Simulation summary

formula & space group & case & functional & remark & result & expt. \\
\hline
amorphous O$_{0.5714}$In$_{0.1429}$Ga$_{0.1429}$Zn$_{0.1429}$ & - & strontium incorporated on the zinc site, mean across sites & HSE06 & this method missed its lab check; a learned potential made the glass; only 2 of 6 sites gave a value & vertical level position in the gap measured from E$_{V}$, charge change +1 to 0 1.99 eV; E$_{c}$ − E$_{vert}$(+1→0) 0.75 eV & - \\
RhCoAs$_{6}$ & C2/m & - & r2SCAN & - & number of electrons in occupied 3d states per Co atom 7.9; centre of gravity of the occupied Co 3d states with respect to the Fermi energy -2.56 eV; number of electrons in occupied 4d states per Rh atom 8.2; centre of gravity of the occupied Rh 4d states with respect to the Fermi energy -3.71 eV; number of electrons in occupied 4s states per As atom 1.7; centre of gravity of the occupied As 4s states with respect to the Fermi energy -11.64 eV & - \\
SrEuCu2Se2F2 & P4mm & - & r2SCAN & - & V/N 17.9 Å³/atom & - \\
Pt$_{3}$Sb & I4/mmm & - & HSE06 + SOC & - & undoped electrical conductivity over relaxation time along the a axis at room temperature 100 ×10¹⁸ per Ω m s; undoped electrical conductivity over relaxation time along the a axis at 600 K 100 ×10¹⁸ per Ω m s; undoped electrical conductivity over relaxation time along the a axis at 900 K 100 ×10¹⁸ per Ω m s; undoped conductivity σ along lattice vector c divided by scattering time τ at room temperature 26 ×10¹⁸ per Ω m s; undoped conductivity σ along lattice vector c divided by scattering time τ at 600 K 26 ×10¹⁸ per Ω m s; undoped conductivity σ along lattice vector c divided by scattering time τ at 900 K 26 ×10¹⁸ per Ω m s & - \\
CePO$_{4}$ & P2$_{1}$/c & - & r2SCAN+rVV10 & - & E$_{f}$ -3.29 eV/atom & formation enthalpy = -1939 kJ/mol (monoclinic) \\
ZrMoB3 & Cmcm & - & r2SCAN & - & Zr 4d projected DOS at the Fermi level (states/eV per Zr atom) 0.29; Mo 4d projected DOS at the Fermi level (states/eV per Mo atom) 0.67; B 2p projected DOS at the Fermi level (states/eV per B atom) 0.071 & - \\
PdLi$_{4}$SbO$_{6}$ & C2 & - & HSE06 & - & computed smallest direct band-gap energy E$_{g}$,dir 2.16 eV & - \\
MgAl2S4 & R-3m & - & HSEsol & - & computed minimum direct band gap 3.153 eV; orientationally averaged effective hole mass (harmonic average) 0.913 m₀ & MgAl2S4 (Pnma): band gap = 4.14 eV (single crystal, 300 K, optical energy gap) \\
BAlN$_{2}$ & Pca2$_{1}$ & (001) in-plane biaxial strain of -3% & PBEsol & - & V/N 7.5 Å³/atom & - \\
Ti3Ta2Ge3 & P63/mcm & - & r2SCAN & metallic, and in good metals electrons carry most of the heat & ratio of bulk to shear moduli (K/G) 2.32; longitudinal sound velocity 5.21 km/s; transverse wave speed c$_{T}$ 2.72 km/s; v$_{m}$ 3.05 km/s; Debye temperature θ$_{D}$ 355 K; glass limit of κ$_{lat}$ 0.91 W/m·K & - \\
Ti4N3 & Cmmm & -0.75% uniaxial strain along [010] & r2SCAN & - & lowest zone-center optical phonon frequency (negative if imaginary) 218.2 cm-1 & - \\
PdSn & P63/mmc & (10-10) surface, 3.5 Å film & HISS & - & DOS within ~0.2 eV of E$_{F}$ 0.499 states/eV per atom & - \\
CoAgS$_{2}$ & R-3m & conduction-band electrons & r2SCAN + SOC & The undoped crystal's own electrons and holes change the coefficient by 10 μV/K or more up to 10¹⁸ per cm³ at 600 K and up to 10¹⁹ at 900 K, and the second set's often at heavier doping and lower temperature too. Those values hang on the gap, and on giving electrons and holes the same relaxation time. r2SCAN usually makes a gap too narrow. HSE06 gives these bands a gap of 1.23 eV & thermoelectric power at 600 K and a carrier density of 1e+18 cm⁻³ -526 μV/K; thermoelectric power at 600 K and a carrier density of 1e+19 cm⁻³ -450 μV/K; thermoelectric power at 600 K and a carrier density of 1e+20 cm⁻³ -260 μV/K; thermoelectric power at 600 K and a carrier density of 1e+21 cm⁻³ -112 μV/K & - \\
Ag$_{7}$Rh & Fm-3m & - & r2SCAN & - & number of electrons in occupied 4d states per Rh atom 8.7; centre of gravity of the occupied Rh 4d states with respect to the Fermi energy -1.12 eV; number of electrons in occupied 4d states per Ag atom 9.9; centre of gravity of the occupied Ag 4d states with respect to the Fermi energy -4.54 eV & - \\
WTaSe$_{4}$ & P-6m2 & - & r2SCAN+rVV10 & - & L* (CIELAB colour) 65; a* 2; CIE 1976 b* coordinate -10; C*$_{ab}$ 10 & - \\
Al$_{2}$Cu$_{2}$Te$_{3}$S & C2 & - & HSE06 & - & E$_{f}$ -0.60 eV/atom & - \\
IrSb$_{2}$ & P2$_{1}$/c & - & HSE06 & - & lattice contribution to the a-axis thermal conductivity at room temperature (HSE06 + BTE) 21.31 W/m·K; lattice contribution to the thermal conductivity along b at room temperature (Boltzmann transport, HSE06 hybrid functional) 22.91 W/m·K; BTE-predicted c-direction phonon thermal conductivity κ$_{ph}$ at room temperature in HSE06 23.31 W/m·K; Λ at κ$_{cum}$/κ$_{L}$ = 0.5 (HSE06 phonon BTE, 300 K) 117.5 nm; directionally averaged lattice thermal conductivity κ$_{L}$ of the isotopically pure crystal at room temperature from the HSE06 phonon BTE 22.24 W/m·K; HSE06-BTE ratio of four-phonon to total scattering for heat-conducting modes at room temperature 3.2 % & - \\
Pb5Zr3Ti2O15 & Cm & - & r2SCAN & - & energy above the hull (EAH) 33 meV/atom; atomization energy per atom 5.96 eV/atom; density ρ 7.89 g/cc; formation energy with SOC -2.569 eV/atom & - \\
GaBeAcO$_{4}$ & I-4 & - & r2SCAN + SOC & - & magnitude of the valence-band spin splitting 100 meV; spin splitting Δ$_{CB}$ 0.00 meV & - \\
NiBiO$_{4}$ & I4$_{1}$md & - & r2SCAN+U & - & density ρ 7.82 g/cc; energy above the convex hull of competing phases 97 meV/atom & - \\
GaZr$_{2}$Si & Amm2 & - & r2SCAN & - & reflectance (λ = 450 nm) 46 %; reflectance (λ = 550 nm) 48 %; reflectance (λ = 633 nm) 49 %; reflectance (λ = 650 nm) 49 % & - \\
Cu$_{2}$Sc$_{2}$Ba$_{3}$O$_{5}$S$_{2}$ & I4/mmm & - & HISS & - & computed minimum direct band gap 3.537 eV & band gap = 3.27 eV (powder, diffuse reflectance) \\
Cs$_{4}$P$_{3}$ & Cmcm & - & r2SCAN+rVV10 & - & V/N 36.5 Å³/atom & - \\
Li$_{3}$FeO$_{6}$ & P6$_{3}$22 & - & r2SCAN+U & - & density ρ 2.96 g/cc; energy above the convex hull of competing phases 299 meV/atom & - \\
NiV$_{2}$O$_{10}$P$_{2}$ & P2$_{1}$/c & temperature: 300 K & r2SCAN+U & - & cubic force at classical thermal amplitudes (% of harmonic) 14; percentage contribution of four-phonon processes to the scattering of heat-carrying phonons 7; wave-like tunneling share of κ$_{L}$ in percent 8 & - \\
Ir$_{3}$Ba$_{4}$Si$_{20}$(211) & Pm-3n & - & r2SCAN & - & work function φ 4.10 eV & - \\
Zn$_{15}$Au$_{2}$Y$_{2}$ & R-3m & - & r2SCAN & metallic, and in good metals electrons carry most of the heat & ratio of bulk to shear moduli (K/G) 2.10; longitudinal sound velocity 4.37 km/s; transverse wave speed c$_{T}$ 2.36 km/s; v$_{m}$ 2.63 km/s; Debye temperature θ$_{D}$ 312 K; glass limit of κ$_{lat}$ 0.80 W/m·K & - \\
Ba6Zn2HgIn3 & Immm & - & r2SCAN & - & density ρ 5.608 g/cc; nearest-neighbor distance averaged over all atoms 3.621 angstrom & - \\
SnGa$_{3}$Pt$_{4}$La$_{2}$ & P-4m2 & - & r2SCAN & - & density ρ 11.3 g/cc & - \\
Y$_{3}$SbTe$_{2}$ & P-3m1 & start: r²SCAN & G0W0@r2SCAN & - & G0W0 electron lifetime at 2 eV 3.8 fs; inelastic mean free path (IMFP) of 2 eV electrons from G₀W₀ 1.3 nm; G0W0 hole lifetime at 2 eV 16.8 fs; hole λ$_{inel}$ (2 eV, G₀W₀) 5.2 nm; inelastic mean free path (IMFP) of 5 eV electrons from G₀W₀ 0.6 nm & - \\
Nb3Ru2Mo4 & P-3m1 & - & PBEsol & - & lowest zone-center optical phonon frequency (negative if imaginary) 114.1 cm-1; basal-plane resistivity due to electron-phonon scattering at room temperature 47.19 μΩ-cm; 300 K lattice-scattering resistivity along c 29.65 μΩ-cm; electron-phonon mass enhancement parameter λ 0.917; mean free path l$_{e}$ of conduction electrons at room temperature 2.529 nm & - \\
NiCaAs & P6$_{3}$/mmc & - & r2SCAN & - & V/N 19.3 Å³/atom & - \\